DFT results

* InAl₅N₆ in R3: DFT-r2SCAN lowest optical phonon at the zone centre (negative if imaginary) 159.8 cm⁻¹, mean linear thermal expansion coefficient at 300 K 3.079 10⁻⁶/K, mean Grüneisen parameter at 300 K 0.777, heat capacity at constant pressure at 300 K 189.6 J/(mol K), entropy at 298.15 K 141.0 J/(mol K)
* disilver carbonate (Ag2CO3) in P2₁/m: DFT-PBEsol lowest optical phonon at the zone centre (negative if imaginary) 18.52 cm⁻¹, mean linear thermal expansion coefficient at 300 K 23.52 10⁻⁶/K, mean Grüneisen parameter at 300 K 1.429, heat capacity at constant pressure at 300 K 109.86 J/(mol K), entropy at 298.15 K 160.38 J/(mol K); vs experimental value: heat capacity 112.5 J/(mol K) (298 K), standard entropy 167.4 J/(mol K) (298 K)
* arsenopyrite iron arsenide sulfide (FeAsS): PET-OMAD-S (machine-learned potential) lowest optical phonon at the zone centre (negative if imaginary) 140.3 cm⁻¹, mean linear thermal expansion coefficient at 300 K 7.412 10⁻⁶/K, mean Grüneisen parameter at 300 K 1.298, heat capacity at constant pressure at 300 K 64.44 J/(mol K), entropy at 298.15 K 63.24 J/(mol K); vs experimental value: linear thermal expansion coefficient 10.3 10⁻⁶/K (300 to 673 K, in situ synchrotron X-ray diffraction), heat capacity 68.44 J/(mol K) (arsenopyrite, 298 K), standard entropy 68.5 J/(mol K) (arsenopyrite, 298 K)
* PbGeSi₂O₈ in Immm: DFT-PBEsol lowest optical phonon at the zone centre (negative if imaginary) 92.44 cm⁻¹, mean electronic relative permittivity 4.619, mean linear thermal expansion coefficient at 300 K 6.673 10⁻⁶/K, mean Grüneisen parameter at 300 K 1.485, heat capacity at constant pressure at 300 K 208.1 J/(mol K), entropy at 298.15 K 177.4 J/(mol K)
* SrCaAgBi in F-43m: DFT-r2SCAN lowest optical phonon at the zone centre (negative if imaginary) 56.28 cm⁻¹, mean linear thermal expansion coefficient at 300 K 20.16 10⁻⁶/K, mean Grüneisen parameter at 300 K 1.653, heat capacity at constant pressure at 300 K 100.92 J/(mol K), entropy at 298.15 K 197.12 J/(mol K)
* chalcopyrite MgSiP2 in I-42d: DFT-r2SCAN lowest optical phonon at the zone centre (negative if imaginary) 133.2 cm⁻¹, mean linear thermal expansion coefficient at 300 K 3.155 10⁻⁶/K, mean Grüneisen parameter at 300 K 0.453, heat capacity at constant pressure at 300 K 82.80 J/(mol K), entropy at 298.15 K 86.80 J/(mol K)
* Co₂HfSi₂ in I4/mmm, at 6 GPa: PET-OMAD-S (machine-learned potential) lowest optical phonon at the zone centre (negative if imaginary) 149.2 cm⁻¹, mean linear thermal expansion coefficient at 300 K 7.592 10⁻⁶/K, mean Grüneisen parameter at 300 K 1.802, heat capacity at constant pressure at 300 K 105.80 J/(mol K), entropy at 298.15 K 116.35 J/(mol K)
* Pb₂SnSe₃ in P3̄m1: DFT-PBEsol lowest optical phonon at the zone centre (negative if imaginary) 44.40 cm⁻¹, mean linear thermal expansion coefficient at 300 K 19.64 10⁻⁶/K, thermal expansion coefficient across the c axis at 300 K 20.64 10⁻⁶/K, thermal expansion coefficient along the c axis at 300 K 17.65 10⁻⁶/K, mean Grüneisen parameter at 300 K 2.173, heat capacity at constant pressure at 300 K 152.94 J/(mol K)